DFT results

Compound  Space group  Method  Result  measured
Rh2CoGa  Fm-3m, cubic  r2SCAN  saturation magnetization 0.66 T; absolute DOS spin polarization at E_F 87 %  -
Fe3Cr5O12  R3, rhombohedral  r2SCAN  saturation magnetization 0.12 T; FM stabilisation energy against the most favourable competing order -164 meV per magnetic atom  -
C1b MnRhSb  -  r2SCAN  saturation magnetization 0.76 T; absolute DOS spin polarization at E_F 5 %  saturation moment per atom 1.21 μB (C1_b half-Heusler)
NiTcO3  R32, rhombohedral  r²SCAN+U  saturation magnetization 0.00 T; FM stabilisation energy against the most favourable competing order -158.5 meV per magnetic atom  -
GdCrO4  I41/amd  r²SCAN+U  saturation magnetization 1.14 T  saturation moment per atom 1.312 μB (powder, 4 K, SQUID magnetometry at 9 T)
ScCoSn  Pnma, orthorhombic  r2SCAN  saturation magnetization 0.00 T; absolute DOS spin polarization at E_F 0.0 %; FM stabilisation energy against the most favourable competing order -64 meV per magnetic atom  -